By experiment, one obtains for C6H3O2NCl2 (P-1, 28 atoms per cell, 150 K, diffraction) a unit cell volume of 362.2 Å³.
By experiment, one obtains for TiFe2Sn (Fm-3m, Z = 4, polycrystal, 95.68% dense, 295 K, powder X-ray diffraction) a unit cell volume of 222.8 Å³.